Computed values

Task: estimate the r2SCAN+U result for MnCaP4O12 in C2/c (remark: without LO-TO splitting).
Answer: highest-frequency Γ mode without LO–TO splitting 1320 cm-1

Q: What does r2SCAN+U give for VIn2MgO6 in P1 (remark: without LO-TO splitting)?
A: The highest-frequency Γ mode without LO–TO splitting is 686 cm-1.

Task: estimate the HSE06+D3 result for In2Br4ICl in Cm (at the lattice parameters of Sc2Br4ICl) (remark: without LO-TO splitting).
Answer: highest-frequency Γ mode without LO–TO splitting 242 cm-1

Task: estimate the DFT (r2SCAN) result for post-perovskite calcium stannate (remark: without LO-TO splitting).
Answer: highest-frequency Γ mode without LO–TO splitting 695 cm-1

Task: estimate the PET-OMat-S (machine-learned potential) result for FeMnLaGe2 in I-4m2 (remark: without LO-TO splitting).
Answer: highest-frequency Γ mode without LO–TO splitting 274 cm-1

Task: estimate the DFT (r2SCAN) result for Mg2Ge3O8 in C2/m (remark: without LO-TO splitting).
Answer: highest-frequency Γ mode without LO–TO splitting 770 cm-1

Q: What does DFT (PBEsol) give for VHfTaC3 in P-3m1 (remark: without LO-TO splitting)?
A: The highest-frequency Γ mode without LO–TO splitting is 715 cm-1.

Task: estimate the DFT (PBEsol) result for rock-salt MgS in Fm-3m (remark: without LO-TO splitting).
Answer: highest-frequency Γ mode without LO–TO splitting 242 cm-1
In experiments on it, the highest zone-centre phonon is 240 cm⁻¹ (infrared spectroscopy).

Q: What does DFT (PBEsol) give for BaMnAs in P4/nmm (on the lattice of BaMnP) (remark: without LO-TO splitting)?
A: The highest-frequency Γ mode without LO–TO splitting is 320 cm-1.

Q: What does PET-OMat-S (machine-learned potential) give for MnLaSb2 in P4/nmm (remark: without LO-TO splitting)?
A: The highest-frequency Γ mode without LO–TO splitting is 182 cm-1.

Q: What does DFT (PBEsol) give for InPd in Pm-3m (uniaxially strained by +1.5% along [111]) (remark: without LO-TO splitting)?
A: The highest-frequency Γ mode without LO–TO splitting is 149 cm-1.

Task: estimate the DFT (PBEsol) result for Al5P4As in Imm2 (remark: without LO-TO splitting).
Answer: highest-frequency Γ mode without LO–TO splitting 443 cm-1

Q: What does r2SCAN+rVV10 give for CaBa2As2 in P21/c (remark: without LO-TO splitting)?
A: The highest-frequency Γ mode without LO–TO splitting is 248 cm-1.

Task: estimate the DFT (PBEsol) result for delafossite AgInO2 in R-3m (+2.4% uniaxial strain along [1-100], other dimensions held) (remark: without LO-TO splitting).
Answer: highest-frequency Γ mode without LO–TO splitting 584 cm-1
Experimentally, unstrained AgInO2 (3-layer polytype, R-3m) has a highest zone-centre phonon of 614 cm⁻¹ (powder, Raman).

Task: estimate the r2SCAN+rVV10 result for InPSe2S2 in P1 (remark: without LO-TO splitting).
Answer: highest-frequency Γ mode without LO–TO splitting 529 cm-1

Task: estimate the CHGNet 0.3.0 (machine-learned potential) result for InFe2O in I41/amd (remark: not the ground state; without LO-TO splitting).
Answer: highest-frequency Γ mode without LO–TO splitting 647 cm-1

Task: estimate the r2SCAN+rVV10 result for NaHgCl3 in Pnma (remark: has imaginary modes; without LO-TO splitting).
Answer: highest-frequency Γ mode without LO–TO splitting 345 cm-1

Q: What does DFT (PBEsol) give for aluminum phosphate in Cmcm (remark: without LO-TO splitting)?
A: The highest-frequency Γ mode without LO–TO splitting is 1186 cm-1.

Task: estimate the PET-OMat-S (machine-learned potential) result for BiZnPbH in P3m1 (remark: without LO-TO splitting).
Answer: highest-frequency Γ mode without LO–TO splitting 1258 cm-1

Q: What does CAM-B3LYP give for InAlLa2O6 in R-3 (remark: without LO-TO splitting)?
A: The highest-frequency Γ mode without LO–TO splitting is 717 cm-1.

Q: What does DFT (PBEsol) give for Al4Ti2Y in I4/mmm (remark: without LO-TO splitting)?
A: The highest-frequency Γ mode without LO–TO splitting is 357 cm-1.

Task: estimate the DFT (r2SCAN) result for LuYO3 in P21/m (remark: without LO-TO splitting).
Answer: highest-frequency Γ mode without LO–TO splitting 640 cm-1

Task: estimate the DFT (r2SCAN) result for NpAgKS3 in Cmcm (remark: without LO-TO splitting).
Answer: highest-frequency Γ mode without LO–TO splitting 294 cm-1

Task: estimate the DFT (r2SCAN) result for CdPb4S3Se2 in I4mm (remark: without LO-TO splitting).
Answer: highest-frequency Γ mode without LO–TO splitting 221 cm-1